compound & space group & functional & result \\
\hline
EuB6 & Pm-3m & the Hubbard-I limit (on PBEsol, with multiplets scaled to measurement) & f-ion oxidation state (Hubbard-I) 2 \\
Ho2MgSi2 & P4/mbm & the Hubbard-I limit (on PBEsol, with multiplets scaled to measurement) & f-ion oxidation state (Hubbard-I) 3; valence-band-to-f charge-transfer energy in the Hubbard-I approximation 2.8 eV \\
PmTaO4 & P21/c & the Hubbard-I limit (on PBEsol, with multiplets scaled to measurement) & f-ion oxidation state (Hubbard-I) 3 \\
NpCu4Al8 & I4/mmm & the Hubbard-I limit (on PBEsol, with multiplets scaled as the lanthanides' are) & f-ion oxidation state (Hubbard-I) 3; valence-band-to-f charge-transfer energy in the Hubbard-I approximation 3.1 eV \\
rhombohedral Ba$_2$EuBiO$_6$ & R$\bar{3}$, No. 148 & the Hubbard-I limit (on PBEsol, with multiplets scaled to measurement) & f-ion oxidation state (Hubbard-I) 3; valence-band-to-f charge-transfer energy in the Hubbard-I approximation 3.3 eV \\